1. K2MgSiS4 (space group C2): HSEsol computed least direct gap 4.25 eV, density 1.90 g/cm³, energy above competing phases 57 meV/atom
2. Pb2HgS2I2 (space group C2/m): r2SCAN+rVV10 computed least direct gap 2.50 eV
3. SeO₃Cl₂ (space group Cm): r2SCAN+D4 density 2.34 g/cm³, energy above competing phases 212 meV/atom
4. NbTcRhGa (space group F-43m): r²SCAN volume 14.8 Å³ per atom
5. UIrPtSi2 (space group P4/nmm): r²SCAN largest atomic moment 2.31 μB, magnetisation 0.00 T, size of the spin polarisation at Fermi level 0.0 %, lead of parallel spins over the best other order -74.8 meV per magnetic atom
6. WS₂ with a MoS₂ content of 20% and tantalum doping of 10^20.55 cm⁻³, for a growth temperature of 1100 °C and an anion share of 0.7: HSE06 defect energies with mass action (remark: in holes, at the solubility limit) log10 of the doping limit per cm³ 20.75
7. scandium vanadate (ScVO₄) (space group I4₁/amd), temperature: 300: Boltzmann equation in PET-MAD, on a structure that the potential relaxed and DFT didn't share of the lattice thermal conductivity that is tunnelling between modes at 300 K by the Boltzmann equation in a learned potential 19 %, share of the heat-carrying phonons' scattering that is by four-phonon collisions at 300 K by the Boltzmann equation in a learned potential 14 %, free path beyond which half of the heat is carried at 300 K by the Boltzmann equation in a learned potential 3.4 nm, lattice thermal conductivity along a at 300 K by the Boltzmann equation in a learned potential 3.65 W/(m K), lattice thermal conductivity along b at 300 K by the Boltzmann equation in a learned potential 3.65 W/(m K), lattice thermal conductivity along c at 300 K by the Boltzmann equation in a learned potential 4.51 W/(m K)
8. InI (space group Cmcm), at 1 GPa: GGA-PBEsol volume 33.2 Å³ per atom; vs measured: InI (Cmcm) at ambient pressure: volume = 37.35 Å³/atom (diffraction)
9. Sm₃Ga₅HfO₁₄ (space group P3), temperature: 300: r²SCAN lattice thermal conductivity in its best direction at 300 K by the Boltzmann equation in r2SCAN 1.77 W/(m K), mean lattice thermal conductivity with one isotope of each element at 300 K by the Boltzmann equation in r2SCAN 1.39 W/(m K), share of the heat-carrying phonons' scattering that is by four-phonon collisions at 300 K by the Boltzmann equation in r2SCAN 17 %, free path beyond which half of the heat is carried at 300 K by the Boltzmann equation in r2SCAN 8.0 nm, lattice thermal conductivity along a at 300 K by the Boltzmann equation in r2SCAN 1.19 W/(m K), lattice thermal conductivity along b at 300 K by the Boltzmann equation in r2SCAN 1.19 W/(m K)
10. hafnium ditelluride (HfTe₂), free-standing 2D crystal, biaxial strain ε∥ = +1%: GGA-PBE lowest optical phonon at the zone centre (negative if imaginary) 83.33 cm⁻¹
11. InAl₂P₃ (space group I-4m2): r²SCAN hole mass (harmonic mean over directions) 0.314 m_e
12. BaSrCl4 (space group P-6): r2SCAN+rVV10 formation energy -2.98 eV per atom